Q: What does r²SCAN give for marcasite sodium hyperoxide?
A: The elongation of the equilibrium shape is 1.39, the flatness of the equilibrium shape is 1.32, the share of the equilibrium shape on its main form of face is 76 %, the mean surface energy of the equilibrium shape is 0.25 J/m² and the formation energy of a 5 nm particle is -0.825 eV per atom.

Q: What does phonons at Γ and the response to a field (r²SCAN+rVV10) give for ZrSn2Se4 (space group Pbam) (temperature: 900, bands: hse06, carriers: electrons, doping: 19)?
A: The static permittivity, as AMSET was given it is 24.7 and the polar phonon's effective energy is 19 meV.

Q: What does r²SCAN give for barringerite (diiron phosphide)?
A: The shear modulus is 117 GPa, the Young's modulus is 299 GPa, the Poisson ratio is 0.28, the density is 7.21 g/cm³, the hydrostatic bulk modulus is 226 GPa and the universal anisotropy index is 0.04.
As measured, it has a density of 6.9 g/cm³ (hexagonal, theoretical density) and a bulk modulus of 165 GPa (powder).

Task: estimate the PBE result for double perovskite cesium sodium iron chloride (space group Fm$\bar{3}$m, #225) (remark: in its own antiferromagnetic order).
Answer: net magnetic moment 0.00 μB per atom

Q: What does HSE06 + SOC give for Hg$_{2}$AgBSe$_{4}$ (space group I$\bar{4}$, #82)?
A: The undoped conductivity over relaxation time (300 K) is 7e-06 ×10¹⁸ per Ω m s, the undoped conductivity over relaxation time (600 K) is 0.0083 ×10¹⁸ per Ω m s and the undoped conductivity over relaxation time (900 K) is 0.13 ×10¹⁸ per Ω m s.

Task: estimate the MS1 result for ZrMgSe$_{2}$ (space group P6$_{3}$/mmc, #194).
Answer: hole mass (harmonic mean over directions) 0.355 m_e

Task: estimate the r²SCAN result for AuLaS$_{2}$ (space group P2$_{1}$/m, #11) (uniaxial strain ε = +2.4% along [100]).
Answer: calculated smallest direct gap 1.718 eV

Task: estimate the r²SCAN result for Ce$_{2}$CmO$_{6}$ (space group P$\bar{3}$m1, #164).
Answer: nearest neighbours (Cm–O) 2.34 Å and nearest neighbours (Ce–O) 2.35 Å

Q: What does r²SCAN+rVV10 give for GaSrSbO (space group P6$_{3}$mc, #186)?
A: The shear modulus is 31 GPa and the Young's modulus is 78 GPa.

Q: What does SOGGA give for BSi$_{2}$As (space group I$\bar{4}$2d, #122) ((001) biaxial strain, ε = -0.75%) (remark: without LO-TO splitting)?
A: The highest zone-center phonon frequency is 765 cm⁻¹.

Task: estimate the r²SCAN result for MoTiP$_{2}$ (space group Imm2, #44).
Answer: resistivity times mean free path along worst axis 176 ×10⁻¹⁶ Ω m²

Task: estimate the r²SCAN result for Sr$_{2}$Te$_{7}$O$_{16}$ (space group P1, #1).
Answer: bulk modulus 25 GPa

Task: estimate the r²SCAN result for RhScSrO$_{4}$ (space group Pnma, #62).
Answer: density 5.92 g/cm³, energy above competing phases 34 meV/atom and cohesive energy 5.84 eV/atom

Task: estimate the r²SCAN+rVV10 with HSE06 band edges result for a Mg-on-Ag antisite in AlMg$_{2}$AgSe$_{4}$ (space group I$\bar{4}$2m, #121) (under the most favorable growth conditions for the defect).
Answer: formation energy with Fermi level at valence band top (charge +1) -1.09 eV, formation energy with Fermi level at valence band top (charge 0) 1.77 eV and formation energy with Fermi level at valence band top (charge -1) 5.25 eV

Q: What does r²SCAN give for CuSrBaGe$_{2}$Si (space group Fmmm, #69)?
A: The formation energy is -0.56 eV per atom.

Q: What does r²SCAN+rVV10 give for amorphous (In$_{2}$O$_{3}$)$_{0.354}$(Ga$_{2}$O$_{3}$)$_{0.22}$(GeO$_{2}$)$_{0.425}$ (remark: a learned potential made the glass)?
A: The harmonic heat capacity (500 K) is 0.499 J/(g K) and the harmonic heat capacity (600 K) is 0.516 J/(g K).